Crystal & Symmetry & System & Functional & Result & measured \\
\hline
ZnMnAl4Se8 & P-4 & - & r2SCAN+rVV10 & thermal-conductivity-weighted median phonon mean free path at 300 K from r2SCAN BTE calculations 104.2 nm; four-phonon contribution to the total scattering rate of heat-carrying phonons at 300 K (BTE, r2SCAN) 8.0 % & - \\
BaGaPO & P3m1 & - & DFT (r2SCAN) & square root of the per-axis mean-square displacement (MSD) of Ba at 298 K 0.114 Å; square root of the per-axis mean-square displacement (MSD) of Ga at 298 K 0.094 Å; square root of the per-axis mean-square displacement (MSD) of P at 298 K 0.093 Å; square root of the per-axis mean-square displacement (MSD) of O at 298 K 0.112 Å & - \\
Sr4PdSn & C2/c & - & DFT (r2SCAN) & DOS at EF 0.55 per eV per atom & - \\
Y3PtNi2 & P4/mmm & - & MACE-MPA-0 (machine-learned potential) & lowest optical-branch frequency at the BZ center (negative for an imaginary mode) 47.71 cm^-1 & - \\
Na2Co(HPO3)2 & P212121 & - & r2SCAN+U & hole effective mass along the a axis 6.2 m_e & - \\
MgIr3B & R-3m & - & DFT (r2SCAN) & D(EF) with spin-orbit interaction 0.67 per eV per atom; cohesive energy with SOC 5.74 eV per atom & - \\
boron nitride (BN) & P-6m2 & uniaxial strain ∥ [1-100]: -4.5%, transverse dimensions constant & r2SCAN+rVV10 & calculated lowest direct bandgap 5.174 eV & BN (hexagonal (layered), P63/mmc): smallest direct gap = 6.42 eV (film, 300 K, photocurrent excitation spectroscopy) \\
PtNi7 & P-6m2 & - & PBEsol+DMFT & maximum long-time d-shell magnetic moment in the paramagnetic phase 0.434 μB; largest instantaneous d-shell moment m_inst 1.049 μB; QP mass enhancement 2.244 & - \\